Co₄CuGa₅ in P4/mmm, no. 123 by PBEsol+DMFT -> electronic heat capacity coefficient γ 22.90 mJ/(mol K²)
SrGa₂P₂ in P6₃/mmc, no. 194 by PET-OMAD-S (machine-learned potential) -> entropy at 298.15 K 156.15 J/(mol K)
Fr₂Pu₃S₆ in C2/m, no. 12 by r2SCAN+rVV10 -> energy above hull 0.0 meV/atom, states at Fermi level 0.49 per eV per atom, unenhanced Sommerfeld coefficient 12.6 mJ/(mol K²), density 6.31 g/cm³, formation energy with spin-orbit coupling -1.901 eV/atom
Sc12Ni5In in Immm by DFT (r2SCAN) -> energy above hull 0.0 meV/atom, cohesive energy 4.48 eV/atom, states at Fermi level 0.93 per eV per atom, unenhanced Sommerfeld coefficient 39.4 mJ/(mol K²), density 4.44 g/cm³
Ti₆PdZn in Pm-3, no. 200 by DFT (r2SCAN) -> energy above hull 10 meV/atom, cohesive energy 4.44 eV/atom, states at Fermi level 1.00 per eV per atom, unenhanced Sommerfeld coefficient 18.80 mJ/(mol K²), density 5.92 g/cm³
Na5AuO4 in C2/m by DFT (r2SCAN) -> isochoric heat capacity (50 K) 36 J/(mol K), isochoric heat capacity (100 K) 100 J/(mol K), isochoric heat capacity (200 K) 178 J/(mol K), isochoric heat capacity (298 K) 210 J/(mol K), isochoric heat capacity (600 K) 238 J/(mol K), isochoric heat capacity (1000 K) 245 J/(mol K)
Zn2P2S6 in R-3 by r2SCAN+rVV10 -> isochoric heat capacity (50 K) 54 J/(mol K), isochoric heat capacity (100 K) 120 J/(mol K), isochoric heat capacity (200 K) 186 J/(mol K), isochoric heat capacity (298 K) 214 J/(mol K), isochoric heat capacity (600 K) 239 J/(mol K), isochoric heat capacity (1000 K) 246 J/(mol K)
Ni4In5Sn3 in P-43m by PBEsol+DMFT (remark: doubtful: the k-mesh, or the interpolation on it, may be too coarse) -> electronic heat capacity coefficient γ 8.14 mJ/(mol K²)
Co₄Ga₃Ge in P4/mmm, no. 123 by PBEsol+DMFT -> electronic heat capacity coefficient γ 32.336 mJ/(mol K²)
MoPt₁₂Al₃ in P4/mmm, no. 123 by DFT (r2SCAN) -> energy above hull 20 meV/atom, cohesive energy 5.90 eV/atom, states at Fermi level 0.52 per eV per atom, unenhanced Sommerfeld coefficient 19.5 mJ/(mol K²), density 17.55 g/cm³, formation energy with spin-orbit coupling -0.590 eV/atom
Y₆SeO₁₂ in R-3, no. 148 by DFT (r2SCAN) -> vibrational entropy (50 K) 17 J/(mol K), vibrational entropy (100 K) 78 J/(mol K), vibrational entropy (200 K) 226 J/(mol K), vibrational entropy (298 K) 357 J/(mol K), vibrational entropy (600 K) 646 J/(mol K), vibrational entropy (1000 K) 878 J/(mol K)
Ca₂GaSn in Amm2, no. 38 by DFT (r2SCAN) -> energy above hull 17 meV/atom, cohesive energy 3.25 eV/atom, states at Fermi level 0.27 per eV per atom, unenhanced Sommerfeld coefficient 2.56 mJ/(mol K²), density 3.93 g/cm³, formation energy with spin-orbit coupling -0.684 eV/atom
HfMoSe₄ in P-3m1, no. 164 by PBEsol+DMFT -> electronic heat capacity coefficient γ 3.498 mJ/(mol K²)
Sc4InN3 in P63/mmc by r2SCAN, harmonic -> ratio of the lowest phonon gap's upper edge to its lower (1 if there is no gap) by r2SCAN 1, zero-point energy by r2SCAN 60.3 meV per atom, vibrational entropy at 298 K by r2SCAN 158.4 J/(mol K)
YNi₄P₂ (0 0 1) surface in P4₂/mnm, no. 136, d_slab = 3.6 Å by PBEsol+DMFT -> electronic heat capacity coefficient γ 15.925 mJ/(mol K²)
KWTeO₆ in P-31c, no. 163 by DFT (r2SCAN) -> energy above hull 117 meV/atom, cohesive energy 4.87 eV/atom, states at Fermi level 0.18 per eV per atom, unenhanced Sommerfeld coefficient 3.78 mJ/(mol K²), density 5.14 g/cm³, formation energy with spin-orbit coupling -1.733 eV/atom
hcp Ir in P63/mmc by DFT-PBEsol -> entropy at 298.15 K 36.92 J/(mol K) [measured: Ir (Fm-3m): standard entropy 35.5 J/(mol K) (298.15 K, evaluated compilation)]
AuGa in Pnma, no. 62 by DFT (r2SCAN) -> vibrational entropy (50 K) 16.8 J/(mol K), vibrational entropy (100 K) 39.6 J/(mol K), vibrational entropy (200 K) 70.0 J/(mol K), vibrational entropy (298 K) 89.2 J/(mol K), vibrational entropy (600 K) 123.4 J/(mol K), vibrational entropy (1000 K) 148.8 J/(mol K)
In2Ga6Al in Cmmm by DFT (r2SCAN) -> energy above hull 119 meV/atom, cohesive energy 2.71 eV/atom, states at Fermi level 0.39 per eV per atom, unenhanced Sommerfeld coefficient 8.19 mJ/(mol K²), density 6.08 g/cm³
ordered Ta₀.₅Nb₁.₅Se in P4mm, no. 99 by PBEsol+DMFT -> electronic heat capacity coefficient γ 4.719 mJ/(mol K²)
V₂GaC MAX phase, (0001)-plane biaxial strain: +3% by PBEsol+DMFT -> electronic heat capacity coefficient γ 6.608 mJ/(mol K²)
Ti₆Ir₅Zn in C2/m, no. 12 by DFT (r2SCAN) -> energy above hull 3 meV/atom, cohesive energy 6.28 eV/atom, states at Fermi level 0.42 per eV per atom, unenhanced Sommerfeld coefficient 11.8 mJ/(mol K²), density 12.17 g/cm³, formation energy with spin-orbit coupling -0.844 eV/atom
TiVN₂ in P4/mmm, no. 123 by DFT (r2SCAN) -> volume at 300 K 9.37 Å³/atom, density at 300 K 5.62 g/cm³, static bulk modulus 281 GPa, bulk modulus at 0 K 274 GPa, bulk modulus at 300 K 271 GPa, heat capacity at constant pressure at 300 K 76.0 J/(mol K)
RuRhAu₂ in I-4m2, no. 119 by PBEsol+DMFT -> electronic heat capacity coefficient γ 23.164 mJ/(mol K²)
amorphous Zr80Mg12Sr8 oxynitride with 6% N by r2SCAN+rVV10 (remark: a learned potential made the glass) -> vibrational entropy at 300 K 2.30 k_B per atom, zero-point energy 67.2 meV/atom
SrCa₂In₂N₄ in P2₁/m, no. 11 by PET-OMat, harmonic, on a structure that the potential relaxed and DFT didn't -> ratio of the lowest phonon gap's upper edge to its lower (1 if there is no gap) by a learned potential 2.87, zero-point energy by a learned potential 50.0 meV per atom, vibrational entropy at 298 K by a learned potential 243.9 J/(mol K)
Hf₄RuZn₃ in P4/mmm, no. 123 by DFT (r2SCAN) -> energy above hull 22 meV/atom, cohesive energy 4.90 eV/atom, states at Fermi level 0.27 per eV per atom, unenhanced Sommerfeld coefficient 5.12 mJ/(mol K²), density 12.03 g/cm³, formation energy with spin-orbit coupling -0.382 eV/atom
TiW₇ in P4/mmm, no. 123 by DFT (r2SCAN) -> vibrational entropy (50 K) 15.2 J/(mol K), vibrational entropy (100 K) 71.2 J/(mol K), vibrational entropy (200 K) 174.4 J/(mol K), vibrational entropy (298 K) 247.2 J/(mol K), vibrational entropy (600 K) 381.6 J/(mol K), vibrational entropy (1000 K) 482.4 J/(mol K)
NbMn₄In in F-43m, no. 216 by DFT (r2SCAN) -> energy above hull 91 meV/atom, cohesive energy 3.59 eV/atom, states at Fermi level 0.87 per eV per atom, unenhanced Sommerfeld coefficient 12.30 mJ/(mol K²), density 8.01 g/cm³
SrAuBi in P63mc by r2SCAN+rVV10 -> energy above hull 0.0 meV/atom, cohesive energy 3.60 eV/atom, states at Fermi level 0.03 per eV per atom, unenhanced Sommerfeld coefficient 0.24 mJ/(mol K²), density 9.37 g/cm³, formation energy with spin-orbit coupling -0.811 eV/atom
Ca₄YO(BO₃)₃ in Cm, no. 8 by DFT (r2SCAN) -> vibrational entropy (50 K) 18 J/(mol K), vibrational entropy (100 K) 76 J/(mol K), vibrational entropy (200 K) 205 J/(mol K), vibrational entropy (298 K) 317 J/(mol K), vibrational entropy (600 K) 563 J/(mol K), vibrational entropy (1000 K) 772 J/(mol K)
TiSe in Pnma by PBEsol+DMFT -> electronic heat capacity coefficient γ 3.198 mJ/(mol K²)